When Cs2NaGdH4F2 (space group Imm2, #44) is calculated with an estimate of Ce³⁺'s light (PBEsol ΔSCF and a learned potential's force constants, scaled to measurement), the estimated photon energy of 5d → 4f emission from trivalent cerium is 2.48 eV.